With PBEsol+DMFT, we obtain for a (110)-oriented AlNi2Nb surface (P4/mmm, No. 123) (film 9.8 angstroms in thickness) an electronic specific-heat coefficient γ of 9.000 mJ/(mol K²).
With PBEsol+DMFT, we obtain for Ru2LaAsP (I4mm, No. 107) an electronic specific-heat coefficient γ of 5.955 mJ/(mol K²).
With PBEsol+DMFT, we obtain for cubic NbBaO3 (at 12 GPa) an electronic specific-heat coefficient γ of 3.885 mJ/(mol K²).
Calculations on WCrN2 (Pmm2, No. 25) with PBEsol+DMFT yield an electronic specific-heat coefficient γ of 11.684 mJ/(mol K²).
Calculations on Pt3Nb2 (Immm, No. 71) with PBEsol+DMFT yield an electronic specific-heat coefficient γ of 7.165 mJ/(mol K²).
Calculations on WTi2Al (P42/mmc) (on the lattice of WMo2Al) with PBEsol+DMFT yield an electronic specific-heat coefficient γ of 18.368 mJ/(mol K²).
With PBEsol+DMFT, we obtain for Co2AgAl (P3m1) (+2% uniaxial strain along [1-100], other dimensions held) an electronic specific-heat coefficient γ of 65.36 mJ/(mol K²).
Calculations on FePSe4 (C2/m, No. 12) with PBEsol+DMFT yield an electronic specific-heat coefficient γ of 48.000 mJ/(mol K²).
Calculations on MoTiN (P4/mmm, No. 123) with PBEsol+DMFT yield an electronic specific-heat coefficient γ of 6.897 mJ/(mol K²).
In experiments on PdTe2 (P-3m1), the Sommerfeld coefficient is 6 mJ/(mol K²) (from 0.4 to 3 K, from the normal state's heat capacity, on a single crystal). Calculations on 1T-palladium ditelluride (PdTe2) with PBEsol+DMFT yield an electronic specific-heat coefficient γ of 3.522 mJ/(mol K²).
With PBEsol+DMFT, we obtain for V2Ta2C3 (P-1, No. 2) an electronic specific-heat coefficient γ of 10.521 mJ/(mol K²).
Experimentally, unstrained MnB (Pnma) has a Sommerfeld coefficient of 5.48 mJ/(mol K²). Calculations on FeB-type manganese monoboride (MnB) (Pnma, No. 62) (-0.75% isotropic strain within the (010) plane) with PBEsol+DMFT yield an electronic specific-heat coefficient γ of 20.04 mJ/(mol K²).
With PBEsol+DMFT, we obtain for Al4PdIr (C2/m, No. 12) an electronic specific-heat coefficient γ of 3.372 mJ/(mol K²).
As measured, VC (Fm-3m) has a Sommerfeld coefficient of 3.14 mJ/(mol K²) (nearly stoichiometric, composition closest to 1:1). Calculations on WC-type vanadium(IV) carbide (VC) with PBEsol+DMFT yield an electronic specific-heat coefficient γ of 7.314 mJ/(mol K²).
Calculations on Ni3Pt2Co2 (I4/mmm, No. 139) with PBEsol+DMFT yield an electronic specific-heat coefficient γ of 191.38 mJ/(mol K²).
Calculations on CuNiTe (P4/nmm, No. 129) with PBEsol+DMFT yield an electronic specific-heat coefficient γ of 4.137 mJ/(mol K²).
With PBEsol+DMFT, we obtain for a (0001)-oriented film of Sn3Ni2 (≈12 Å thick, Sn → Al substitution at the outermost Sn sites) an electronic specific-heat coefficient γ of 3.445 mJ/(mol K²).
With PBEsol+DMFT, we obtain for RhIrSi2 (P2_1/m, No. 11) (1/1 superlattice) an electronic specific-heat coefficient γ of 4.388 mJ/(mol K²).
In the lab, unstrained CoPdO2 (R-3m) shows a Sommerfeld coefficient of 1.28 mJ/(mol K²). With PBEsol+DMFT, we obtain for delafossite CoPdO2 (R-3m, No. 166) (ε_[0001] = -2%, uniaxial) an electronic specific-heat coefficient γ of 1.356 mJ/(mol K²).
With PBEsol+DMFT, we obtain for a (010)-oriented Al5Ti surface (C2/m, No. 12) (film 4.3 angstroms in thickness) an electronic specific-heat coefficient γ of 6.522 mJ/(mol K²).
With PBEsol+DMFT, we obtain for a (001)-oriented VZrSe4 surface (P2_1, No. 4) (film 13.1 angstroms in thickness) an electronic specific-heat coefficient γ of 20.226 mJ/(mol K²).
With PBEsol+DMFT, we obtain for Nb2ZrC2 (R-3m, No. 166) an electronic specific-heat coefficient γ of 3.470 mJ/(mol K²).
With PBEsol+DMFT, we obtain for InAgNiAu (F222, No. 22) an electronic specific-heat coefficient γ of 5.920 mJ/(mol K²).
Calculations on Hf4Ti (R-3m, No. 166) with PBEsol+DMFT yield an electronic specific-heat coefficient γ of 28.075 mJ/(mol K²).
Calculations on MoTaSi3C5 (R3m, No. 160) with PBEsol+DMFT yield an electronic specific-heat coefficient γ of 10.86 mJ/(mol K²).
Calculations on Nb3Se (Pm-3n, No. 223) with PBEsol+DMFT yield an electronic specific-heat coefficient γ of 7.276 mJ/(mol K²).
Calculations on Ga2Ti2La (I4/mmm, No. 139) with PBEsol+DMFT yield an electronic specific-heat coefficient γ of 30.995 mJ/(mol K²).
Calculations on NiCo3 (P6_3/mmc, No. 194) (ε_[1-100] = -2.4%, uniaxial) with PBEsol+DMFT yield an electronic specific-heat coefficient γ of 80.48 mJ/(mol K²).
Calculations on MnZr2Mg2 (I4/mmm, No. 139) with PBEsol+DMFT yield an electronic specific-heat coefficient γ of 9.845 mJ/(mol K²).
Calculations on V2NAs (P6_3/mmc, No. 194) with PBEsol+DMFT yield an electronic specific-heat coefficient γ of 11.336 mJ/(mol K²).
With PBEsol+DMFT, we obtain for V2PtSi2 (P4/mbm, No. 127) an electronic specific-heat coefficient γ of 11.200 mJ/(mol K²).
With PBEsol+DMFT, we obtain for a (010)-oriented film of Co2IrW (~9 Å thick ({10-10} of the parent hexagonal lattice)) an electronic specific-heat coefficient γ of 20.592 mJ/(mol K²).